Computed values

formula	symmetry	case	method	result	measured
AlN2Ta	P3m1	-	DFT-PBEsol	lattice constant a 3.115 Å; lattice constant c 5.604 Å; density 8.317 g/cm³; mean distance to the nearest neighbour 1.940 Å	-
wurtzite aluminium nitride	-	-1.5% uniaxial strain along [1-100]	DFT-PBEsol	lattice constant a 3.083 Å; lattice constant c 4.998 Å; density 3.277 g/cm³; mean distance to the nearest neighbour 1.882 Å; shortest distance from Al to its first shell of neighbours 1.882 Å; longest distance from Al to its first shell of neighbours 1.902 Å	unstrained AlN (P63mc): density = 3.23 g/cm³ (typical polycrystalline ceramic); unstrained AlN (wurtzite, P63mc): a = 3.112 Å
MoNbSe4	P-6m2	-1.5% biaxial strain in the (0001) plane	rev-vdW-DF2	lattice constant a 3.326 Å; lattice constant c 13.01 Å; density 6.723 g/cm³; mean distance to the nearest neighbour 2.562 Å; shortest distance from Nb to its first shell of neighbours 2.583 Å; longest distance from Nb to its first shell of neighbours 2.583 Å	-
F6InNaNi	P321	-	PBE+U	lattice constant a 9.323 Å; lattice constant c 4.786 Å	-
Ir3O8Ta	Cmmm	-2.25% uniaxial strain along [001]	DFT-PBE	lattice constant a 6.579 Å; lattice constant b 6.688 Å; lattice constant c 6.149 Å; density 10.87 g/cm³; mean distance to the nearest neighbour 1.996 Å; shortest distance from Ir to its first shell of neighbours 1.993 Å	-
AgNiSi4	P4/mmm	-	DFT-PBEsol	lattice constant a 3.763 Å; lattice constant c 6.514 Å; density 5.021 g/cm³; mean distance to the nearest neighbour 2.396 Å; shortest distance from Ag to its first shell of neighbours 2.642 Å; longest distance from Ag to its first shell of neighbours 2.642 Å	-
N6Nb5	P6_3/mcm	-	DFT-PBE	lattice constant a 5.215 Å; lattice constant c 10.38 Å; density 7.449 g/cm³; mean distance to the nearest neighbour 2.152 Å	a = 5.193, c = 10.38 Å (diffraction)
beta-lithium aluminide	Fd-3m	-1.5% uniaxial strain along [111]	DFT-PBEsol	lattice constant a 6.296 Å; density 1.806 g/cm³; mean distance to the nearest neighbour 2.692 Å; shortest distance from Li to its first shell of neighbours 2.686 Å; longest distance from Li to its first shell of neighbours 2.739 Å; mean transverse strain 0.174 %	unstrained LiAl (δ (B32), Fd-3m): a = 6.38 Å; unstrained LiAl (δ, cubic, Fd-3m): density = 1.725 g/cm³